Simulation summary

HSE12s gives rhombohedral Li₂TlAsI₆ (space group #148) a computed energy gap of 2.55 eV.
r2SCAN+rVV10 shifted to the HSE06 gap predicts that monoclinic Ba₃OS₂ (space group #15) has a photon energy hν at the 1 per micron onset of direct absorption of 3.96 eV, a computed absorption onset energy minus bandgap of 0.11 eV, a photon energy hν at the 10 per micron onset of direct absorption of 4.21 eV, a direct absorption coefficient at 589 nm of 0.00 per μm and an ideal solar cell efficiency for a 0.5 μm thick absorber with direct absorption only of 0.1 %.
HSE06 with spin–orbit coupling predicts that In0.0625Al0.9375As0.3125P0.6875/GaP on Al0.5625Ga0.4375P(001) has a conduction band step from the first layer to the second layer of 0.513 eV, a valence band step from the second layer to the first layer of -0.266 eV, a computed Eg(first layer) of 1.93 eV and a computed Eg(second layer) of 2.18 eV.
DFT (r2SCAN) gives monoclinic TlBS₃ (space group #9) an average volume per atom of 22.1 Å3/atom. As measured, TlBS3 (P21/c) has a volume of 21.44 Å³/atom (diffraction).
r2SCAN+rVV10 predicts that tetragonal Ti₃Te₂ (space group #139) has a L* of 72, an a* of 6, a color parameter b* of 1 and a C* (CIELAB color) of 6.
rVV10 predicts that monoclinic C₈H₁₀P₂ (space group #14) (remark: doubtful) has an electron band mass of 1.62 m₀.
DFT (r2SCAN) predicts that a (0001)-oriented trigonal Zr₁₀Al₆O surface (space group #162) (terminated by a half layer of Zr₂O over Zr₃Al₃) has a mean tensile surface stress (τ11 + τ22)/2 of 1.3 N/m.
r2SCAN+rVV10 predicts that monoclinic Rb₃Tl₂AgBr₆ (space group #12) has a thallium electric field gradient (Vzz) of 4.30 ×10²¹ V/m², an EFG asymmetry (Tl) of 0.09, a silver electric field gradient (Vzz) of 0.87 ×10²¹ V/m² and an EFG asymmetry (Ag) of 0.75.